Computed values

SevenNet-l3i5 (machine-learned potential) gives AlCuF$_4$ [P$\bar{4}$3m] (remark: doubtful: the cell is unstable against strain in DFT) a Hill shear modulus of 8.55 GPa, an isotropic Young's modulus in the Voigt–Reuss–Hill (VRH) scheme of 24.40 GPa, an elastic stiffness coefficient c$_{11}$ of 62.45 GPa, an elastic stiffness coefficient c$_{12}$ of 52.50 GPa, an elastic stiffness coefficient c$_{44}$ of 12.28 GPa and a VRH Poisson's ratio of 0.427.
HSE06 gives C$_{12}$H$_{15}$N$_5$O$_3$ [P$\bar{1}$] a calculated minimum vertical gap between the valence and conduction bands of 4.02 eV and a calculated band gap in the presence of spin-orbit coupling of 3.96 eV.
PBEsol + spin-orbit coupling predicts that shandite-type Tl$_2$Pd$_3$S$_2$ has a superconducting transition temperature for μ* = 0.10 of 0.16 K and a superconducting transition temperature for μ* = 0.16 of 0.00 K.
r2SCAN gives AuTiZrN [Cmcm] a mean atomic volume of 15 Å^3/atom.
HSE06 gives CdTe [F$\bar{4}$3m] an electronic band gap calculated with SOC of 1.30 eV. Measurements on it find a band gap of 1.47 eV (direct).
r2SCAN predicts that GdLa$_7$O$_{12}$ [I2$_1$2$_1$2$_1$] (evaluated at temperature T = 600 K) has a cubic anharmonic force as a percentage of the harmonic force at classical thermal displacements of 21, a percentage contribution of four-phonon processes to the scattering of heat-carrying phonons of 6 and a wave-like tunneling share of κ$_L$ in percent of 24.
r2SCAN+rVV10 gives ReTe$_2$Cl$_{12}$ [P$\bar{1}$] a shear modulus of 6.5 GPa, an E of 17.1 GPa, a negative ratio of transverse to axial strain of 0.31, a volumetric mass density of 3.56 g/cm^3, a bulk modulus of 14.5 GPa and a universal anisotropic index of 1.7.
r2SCAN gives Zr$_3$MgAs$_4$ [Cmmm] a closest Mg–As contact distance of 2.72 angstrom and a closest Zr–As contact distance of 2.73 angstrom.
r2SCAN predicts that Fe$_3$V$_2$Nb [P4/mmm] has an EFG tensor eigenvalue V$_{zz}$ for Nb of 0.10 ×10²¹ V/m², a Nb-site field-gradient asymmetry parameter of 0.00, an absolute value of the nuclear quadrupole coupling constant of niobium of 0.786 MHz, a highest nuclear quadrupole resonance frequency of niobium of 0.131 MHz, an EFG tensor eigenvalue V$_{zz}$ for V of 0.05 ×10²¹ V/m² and a V-site field-gradient asymmetry parameter of 0.00.
r2SCAN gives Rh$_6$YP$_4$ [P$\bar{6}$] a mean Bader basin volume V$_{Bader}$ of Y of 13.5 Å³, a mean Bader basin volume V$_{Bader}$ of Rh of 15.0 Å³ and a mean Bader basin volume V$_{Bader}$ of P of 13.5 Å³.
r2SCAN with spin-orbit coupling predicts that olivine Cd$_2$GeO$_4$ (r²SCAN-relaxed geometry) has a calculated energy band gap of 1.8 eV. When it is measured, the band gap is 3.15 eV (powder, photoelectrolysis spectra).
HSEsol gives BaV$_2$O$_6$·H$_2$O [P2$_1$2$_1$2$_1$] an isotropic shear modulus of 18.4 GPa, a polycrystalline Young's modulus E of 46.9 GPa, an isotropic Poisson ratio ν of 0.277, an elastic stiffness coefficient c$_{11}$ of 65.6 GPa, an elastic stiffness coefficient c$_{12}$ of 29.6 GPa and an elastic stiffness coefficient c$_{13}$ of 24.2 GPa.
r2SCAN+U+rVV10 shifted to the HSE06 gap gives PdMn$_2$CsBr$_8$ [P$\bar{1}$] a calculated absorption onset relative to the band gap of 0.07 eV, a threshold energy for direct absorption of 10 per micrometer of 1.81 eV, an absorption coefficient at 589 nm from direct transitions of 18 per μm and a theoretical maximum power conversion efficiency of a 0.5 μm thick solar cell from direct absorption of 30.9 %.
r2SCAN predicts that Pd$_3$Ca$_4$ [R$\bar{3}$m] has a shear modulus of 20.4 GPa, an E of 53.3 GPa, a negative ratio of transverse to axial strain of 0.31, a volumetric mass density of 4.61 g/cm^3, a bulk modulus of 45.8 GPa and a universal anisotropic index of 0.55.
AM05 gives V$_3$Mn$_5$ [Cmmm] (cell parameters taken from Mo$_5$V$_3$) (remark: doubtful) a magnetization M of 0.9 Bohr magnetons per atom.
r2SCAN gives a WNbTa$_2$C$_4$(110) slab [P4mm] (t$_{film}$ = 11.1 Å) an E$_{surf}$ of 1.5 J/m².
r2SCAN gives Sn$_3$V$_{12}$P [Pmmm] a n(V 3d) per atom summed over filled states of 4.0, a vanadium 3d band centre (filled states only, Fermi level at zero) of -1.50 eV, a n(Sn 5s) per atom summed over filled states of 1.3, a tin 5s band centre (filled states only, Fermi level at zero) of -8.67 eV, a n(Sn 5p) per atom summed over filled states of 3.3 and a tin 5p band centre (filled states only, Fermi level at zero) of -3.46 eV.
PBEsol predicts that Al$_4$AsBi$_3$ [Pmm2] (remark: without LO-TO splitting) has a highest Γ-point phonon frequency of 328 1/cm.
r2SCAN predicts that Ti2In [Cmcm] has a shortest Ti–Ti distance of 2.85 angstrom and a closest Ti–In contact distance of 2.89 angstrom.
PBEsol gives Lu6N3S2O [C2/m] a lowest optical-branch frequency at the BZ center (negative for an imaginary mode) of 87.72 1/cm.
r2SCAN+rVV10 predicts that glassy 71SiO$_2$·14.8P$_2$O$_5$·14.2Al$_2$O$_3$ (remark: a learned potential made the glass; this method failed its lab check; its conductivities tend to be low) has an Allen–Feldman κ at 600 K of 0.971 W m⁻¹ K⁻¹.
r2SCAN+U gives MnO [Pca21] a volumetric mass density of 4.31 g/cm^3 and an energy relative to the most stable decomposition products of 28 meV per atom. In experiments on MnO (Fm-3m), the density is 5.44 g/cm³ (given as specific gravity).
r2SCAN+U gives La2MgFeO6 [C2/m] a closest Fe–O contact distance of 1.86 angstrom, a closest Mg–O contact distance of 2.02 angstrom and a closest La–O contact distance of 2.34 angstrom.
r2SCAN + spin-orbit coupling predicts that Sc$_2$CaSe$_4$ [P2/m] (remark: The undoped crystal's own electrons and holes change the coefficient by 10 μV/K or more up to 10¹⁸ per cm³ at 900 K, and the second set's often at heavier doping and lower temperature too. Those values hang on the gap, and on giving electrons and holes the same relaxation time. r2SCAN usually makes a gap too narrow. HSE06 gives these bands a gap of 1.42 eV) has an intrinsic Seebeck coefficient at 600 K with DOS scattering of 231 μV K⁻¹ and an intrinsic Seebeck coefficient at 900 K with DOS scattering of 99 μV K⁻¹.
DD-RSH-CAM predicts that the point defect H$_\text{i}$ in GeSiO$_4$ [P3$_1$21] has a (+/−) charge transition level above the VBM of 6.61 eV and a (+/−) charge transition level below the CBM of 2.73 eV.
HSE06 predicts that CuMg$_4$Se$_5$ [Immm] (remark: doubtful: it includes the strain energy of another functional's geometry) has a formation energy from the elements of -1.1 eV/atom.
r2SCAN gives La$_5$Ge$_3$P [P6$_3$/mcm] a formation energy from the elements of -1.1 eV/atom.
r2SCAN predicts that Pd$_2$Ni$_2$TiHf$_2$As$_4$ [Pm] has an EFG tensor eigenvalue V$_{zz}$ for Ti of -1.27 ×10²¹ V/m², a Ti-site field-gradient asymmetry parameter of 0.64, an absolute value of the nuclear quadrupole coupling constant of titanium of 7.59 MHz and a highest nuclear quadrupole resonance frequency of titanium of 1.56 MHz.
r2SCAN gives the (110) surface of Nb5Mn3 [P4/mmm] (ending in Nb5Mn3 over Nb5Mn3) an E$_{surf}$ of 2.6 J/m².
PET-OMat-S (machine-learned potential) predicts that the point defect Ta$_\text{Nb}$ (next to 13 Nb and 1 Pd) in PdNb$_2$ [P4/nmm] (on 1 of 16 sublattice sites) has a substitutional energy of 0.0 eV.
r2SCAN+rVV10 and HSE06 predicts that PaCl4 [I41/amd] has a largest ω$_{LO}$ among the polar modes of 308 1/cm.
r2SCAN+rVV10 predicts that a Ge$_2$AsTe$_6$(110) slab [C2/c] has an E$_{surf}$ of 0.2 J/m².